Computed values

Calculations on B1 NdSb(100)/B1 MgO(100) with r²SCAN+rVV10 with HSE06 band edges (remark: this method failed a lab check: a barrier's change between two metals on one substrate; 4f levels left out) yield an n-SBH of 3.46 eV and a p-SBH of 3.24 eV.

With r²SCAN and r²SCAN+rVV10, we obtain for Mg3In2S6 (space group R3) an optical dielectric constant of 4.50, a lattice contribution to the static dielectric constant of 3.53, a RI of 2.12, a birefringence δ of 0.003, a reflectivity below the band gap of 0.129 and an electronic polarizability αe of 34.4 Å³ per formula unit.

Calculations on Rb₂In₂As₂O₇ (space group P-3m1) with r²SCAN yield an in-plane (ab) electron effective mass of 0.95 m_0 and an electron effective mass me* along the c direction of 0.99 m_0.

Calculations on KLaHgBr6 (space group P312) (at 1 GPa) with r²SCAN yield a calculated energy band gap of 2.6 eV.

Calculations on electrons in InSbTe2 (space group R3m) with r²SCAN+SOC (remark: The undoped crystal's own electrons and holes change the coefficient by 10 μV/K or more up to 10²⁰ per cm³ at 300 K, up to 10²⁰ at 600 K and up to 10²⁰ at 900 K, and the second set's often at heavier doping and lower temperature too. Those values, of which some even have their sign reversed, hang on the overlap, and on giving electrons and holes the same relaxation time. r2SCAN can close a real gap. HSE06 gives these bands no gap) yield a S (900 K, doping 1e+20 cm⁻³) of -55 μV/K and a S (900 K, doping 1e+21 cm⁻³) of -106 μV/K.

Calculations on CsNa₂As (space group R-3m) with DFT-LDA yield a calculated lowest direct band-gap energy E_dir of 0.161 eV.

Calculations on Ca₃Ir₄Si₄ (space group I-43m) with PBEsol+SOC yield a ħω_p of 2.0 eV, an rms Fermi velocity of 0.20 ×10⁶ m/s, a sum of the spin-up and spin-down DOS at the Fermi energy of 0.66 per eV per atom, an electron–phonon coupling constant λ of 0.58, a transport electron-phonon coupling constant of 0.64 and an energy below which phonons contribute 50% of the transport coupling constant λtr of 17 meV.

Calculations on Sr₄Mg₃Ga (space group P4/mmm) with r²SCAN yield an ε1 at 633 nm of -5.0 and an optical dielectric constant (imaginary part, 633 nm) of 12.

With r²SCAN, we obtain for NaTiSe₄ (space group P2₁/c) a Bader partial charge averaged over Na sites of 0.88 e, a Bader partial charge averaged over Ti sites of 1.67 e and a Bader partial charge averaged over Se sites of -0.64 e.

With r²SCAN, we obtain for LaYMg3 (space group Imma) a μ_La of -0.04 μ_B.

With r²SCAN, we obtain for Ba₂AgIn (space group P2₁/m) a stiffness matrix element C44 of 7.5 GPa, a stiffness matrix element C55 of 8.3 GPa, a stiffness matrix element C66 of 7.9 GPa, a stiffness matrix element C15 of 0.1 GPa, a stiffness matrix element C25 of 0.0 GPa and a stiffness matrix element C35 of -1.7 GPa.

With r²SCAN, we obtain for Rb3Ta2As4O12I (space group R-3) a modulus of rigidity of 20 GPa and a Young's modulus E of 47 GPa.

Calculations on Pb₂HIO₆ (space group P1) with r²SCAN yield a ΔE_hull of 23 meV/atom, an E_coh of 3.46 eV per atom, a density ρ of 7.44 g/cm3 and a formation energy per atom including spin-orbit coupling of -0.756 eV per atom.

With BLYP, we obtain for TiOCl (space group Pmmn) (remark: it relaxed far from the starting structure; in its own antiferromagnetic order) a magnetic moment per atom of 0.0 μB/atom.

Calculations on C4H12Cl2PtS2 (space group P21/c) with r²SCAN+D3(BJ) yield a cell volume per atom of 11 Å^3/atom.

With r²SCAN+D4, we obtain for GaS (space group Pnnm) (+2% uniaxial deformation along [100]) a lowest zone-center optical phonon frequency (negative if imaginary) of 66.13 1/cm, an orientationally averaged electronic relative permittivity εr,∞ of 6.395 and a direction-averaged n(0) of 2.529. Experiment gives unstrained GaS (P63/mmc) a refractive index of 2.715 (at 633 nm). Experiment gives unstrained GaS (beta, hexagonal layered, P63/mmc) an electronic permittivity of 6.54 (single crystal, in the basal plane, 300 K, refractive index dispersion from transmission and reflection).